First-principles data

Formula	Space group	System	Method	Remark	Result	experimental value
LaSrNaBr$_{6}$	P3, No. 143	-	GAM	-	mean electronic dielectric constant ε$_{∞}$ 4.094; static refractive index n(0) averaged over directions 2.023; optical anisotropy Δn (n$_{e}$ − n$_{o}$) 0.067	-
TlRbS$_{2}$	I4/mcm, No. 140	-	r2SCAN+rVV10	-	mean Bader effective charge Q$_{B}$ of Rb 0.81 e; mean Bader effective charge Q$_{B}$ of Tl 0.91 e; mean Bader effective charge Q$_{B}$ of S -0.86 e	-
SrLa2Se4	Cmcm	-	r2SCAN+rVV10	-	DOS effective mass m$_{d}$* of the conduction band 0.86 m_e; electron effective density of states (Nc) at 300 K 2e+19 per cm³; energy offset of the second conduction band from the first 0.00 eV; hole effective mass m$_{p}$* 1.1 m_e; density of states effective mass of holes 2.3 m_e; N$_{v}$ at 300 K 8.8e+19 per cm³	-
BeO(10$\bar{1}$0) (P6$_{3}$mc)/LaN(100) (Fm$\bar{3}$m) interface	-	-	r2SCAN+rVV10	-	ideal work of separation 0.81 J/m^2; shortest distance across the interface 1.67 angstrom; interfacial dipole energy 1.29 eV	-
Y$_{4}$Se$_{2}$S	R$\bar{3}$m, No. 166	(10$\bar{1}$1)-oriented surface, half a plane of S termination above Y	r2SCAN+rVV10	-	surface formation energy 1.17 J/m^2	-
Ga$_{2}$ZnY$_{2}$	P4/mbm, No. 127	-	r²SCAN	-	width of the energy range where the principal components of Re ε differ in sign 0.00 eV; mean imaginary dielectric constant ε₂ due to interband transitions at wavelengths of 800 to 2500 nm 33	-
amorphous SrTiO3	-	interstitial C, mean over sites	HSE06	this method failed its lab check; a learned potential made the glass; only 3 of 6 sites gave a value	effective correlation energy U for charge state +3 -1.79 eV; effective correlation energy U for charge state +2 2.10 eV	-
SnCdAg$_{2}$Te$_{4}$	I$\bar{4}$, No. 82	temperature: 300	Boltzmann equation in PET-MAD, on a structure that the potential relaxed and DFT didn't	-	fractional contribution of the wave-like channel to κ$_{ph}$ at T = 300 K from the BTE using a machine-learning potential (MLP) 7.53 %; proportion of heat-carrying phonon scattering due to 4-phonon interactions at 300 K (Peierls-Boltzmann equation, machine-learning force field) 28.4 %; phonon MFP at 50% of cumulative κ$_{L}$ at 300 K from the Boltzmann transport equation with an MLIP 65.5 nm; MLIP lattice thermal conductivity in the a direction at 300 K from the phonon BTE 1.21 W m-1 K-1; lattice thermal conductivity along the b axis at 300 K from the Boltzmann transport equation with a machine-learning potential 1.21 W m-1 K-1; MLIP-based BTE lattice thermal conductivity along c at 300 K 1.13 W m-1 K-1	-
BeNaAs	P4/nmm, No. 129	-	GGA-PBEsol	-	average volume per atom 17.1 Å³ per atom	BeNaAs (P63/mmc): volume 18.85 Å³/atom (diffraction)
MnK$_{2}$I$_{6}$	Fm$\bar{3}$m, No. 225	-	MS1	-	net spin moment 0.33 μB/atom	-
Pt$_{2}$BaP	I4$_{1}$/amd, No. 141	Se$_\text{P}$, substituted fraction x = 1/8	PET-OMat-S (machine-learned potential)	-	substitution energy 0.20 eV	-
glassy Se-Sb-Ge (26 at.% Sb and 20 at.% Ge, balance Se)	-	-	r2SCAN+rVV10	a learned potential made the glass; this method failed its lab check; its conductivities tend to be low	k$_{AF}$ (T = 600 K) 0.160 W m-1 K-1	-
InZnRh$_{2}$	Fm$\bar{3}$m, No. 225	-	r²SCAN	-	DOS at E$_{F}$ 0.32 per eV per atom	-
Ga$_{2}$ZnNi$_{4}$La	R$\bar{3}$m, No. 166	-	r²SCAN	-	magnitude of the Zn quadrupole coupling constant 0.774 MHz; frequency of the uppermost Zn NQR line 0.232 MHz; principal EFG component V$_{zz}$ at the Ga site 5.80 ×10²¹ V/m²; EFG asymmetry parameter η at the Ga site 0.00; magnitude of the Ga quadrupole coupling constant 24.0 MHz; frequency of the uppermost Ga NQR line 12.0 MHz	-
Hg$_{3}$MgS$_{4}$	P$\bar{4}$3m, No. 215	S$_\text{Hg}$	HSE06	-	donor level (+/0) above E$_{v}$ 0.76 eV; donor level (+/0) below E$_{c}$ 0.61 eV	-
NbTeO$_{5}$	P1, No. 1	-	r²SCAN	-	elastic stiffness constant C$_{24}$ 7.1 GPa; elastic stiffness constant C$_{25}$ -32.1 GPa; elastic stiffness constant C$_{26}$ 24.5 GPa; elastic stiffness constant C$_{34}$ 45.2 GPa; elastic stiffness constant C$_{35}$ 27.0 GPa; elastic stiffness constant C$_{36}$ -7.6 GPa	-
Al$_{3}$N$_{2}$P	Imm2, No. 44	-	PET-OMat-S (machine-learned potential)	-	average volume per atom 13.3 Å³ per atom	-
SiO$_{2}$	P1, No. 1	+2% [100] uniaxial strain, lateral dimensions fixed	B3LYP	-	calculated energy gap 7.75 eV	unstrained SiO2 (amorphous, fused silica): band gap 8.7 eV
3R-ZrCl$_{2}$	R3m, No. 160	-	full matrix elements in PBEsol, on HSE06's bands	-	electron mobility calculated with full electron–phonon matrix elements 97 cm2/V·s	-
Cd5Te4S	I-4	-	HSE06	-	calculated energy gap 1.53 eV	-
UCl3F	C2/m	-	r2SCAN+rVV10	-	DOS effective mass m$_{d}$* of the conduction band 10 m_e; electron effective density of states (Nc) at 300 K 8e+20 per cm³; energy distance to the next-lowest conduction band with the same spin orientation 0.00 eV; exchange splitting between the conduction band minima of the two spin channels 0.85 eV; hole effective mass m$_{p}$* 18 m_e; density of states effective mass of holes 8.8 m_e	-
TlAuSe	Imma	-	r2SCAN+rVV10	-	Drude plasma frequency 0.62 eV; r.m.s. Fermi speed 3.50 ×10⁵ m/s; ρ·λ 540 ×10⁻¹⁶ Ω m²; smallest principal plasma frequency 0.56 eV; max. plasma freq. 0.69 eV; ρλ along the most favorable axis 465 ×10⁻¹⁶ Ω m²	-
Li$_{2}$Se$_{2}$AsPS$_{2}$	Pm, No. 6	(1,1) superlattice	GGA-PBEsol	-	formation energy -0.62 eV atom⁻¹	-
AlNaTe$_{2}$	I$\bar{4}$2d, No. 122	-	GGA-PBEsol	-	C44 11.02 GPa	-
MoLa$_{6}$O$_{12}$	R$\bar{3}$, No. 148	V$_\text{Mo}$	r2SCAN with HSE06 band edges	-	transition level (4+/3+) above E$_{v}$ 0.50 eV; transition level (4+/3+) below E$_{c}$ 3.22 eV; triple donor level (3+/2+) above E$_{v}$ 0.98 eV; triple donor level (3+/2+) below E$_{c}$ 2.74 eV; double donor level (2+/+) above E$_{v}$ 1.14 eV; double donor level (2+/+) below E$_{c}$ 2.58 eV	-
orthorhombic ZnCu$_{2}$SiS$_{4}$	-	P$_\text{Si}$	r2SCAN with HSE06 band edges	-	zero-phonon line for hole capture in charge state 0 1.49 eV; lattice reorganization energy λ (h⁺ capture, initial q = 0) 0.50 eV; ⟨ħω⟩ (h⁺ capture, initial q = 0) 33 meV; HR factor S, lower limit (h⁺ capture, charge state 0) 14.9; classical barrier for nonradiative hole capture in charge state 0 0.50 eV; photoluminescence peak energy for radiative recombination of a valence-band hole with the defect in charge state 0 0.99 eV	-
Cu$_{2}$BiLaO$_{2}$S$_{2}$	P4mm, No. 99	-	r²SCAN	-	average on-site IFC (La) 178 N/m; average on-site IFC (Bi) 159 N/m; average on-site IFC (Cu) 37 N/m; average on-site IFC (O) 140 N/m; average on-site IFC (S) 97 N/m	-
NdMg$_{2}$(110) (Fd$\bar{3}$m)/TaB$_{2}$(10$\bar{1}$1) (P6/mmm) interface	-	-	r2SCAN+rVV10	-	ideal work of separation 2.71 J/m^2; shortest distance across the interface 2.45 angstrom; contact potential difference (CPD) -1.23 eV	-
CaHo2S4	Pnma	-	r²SCAN	-	mean Bader atomic volume of calcium 13.7 Å^3; mean Bader atomic volume of holmium 15.2 Å^3; mean Bader atomic volume of sulfur 29.9 Å^3	-
In$_{2}$Mg$_{2}$Se$_{5}$	P$\bar{3}$m1, No. 164	Al$_\text{Mg}$, under the most favorable growth conditions for the defect	r2SCAN+rVV10 with HSE06 band edges	-	energy of defect formation with the Fermi level at the gap centre -0.31 eV	-
BiGeTe2	P-3m1	-	HSE06 with spin-orbit coupling	-	calculated energy gap 0.00 eV	-
LiScCrAs2	Pnma	-	r2SCAN+rVV10	-	max. atomic moment 3.20 μB; energy of the lowest non-ferromagnetic order relative to the ferromagnetic state -85.3 meV per magnetic atom	-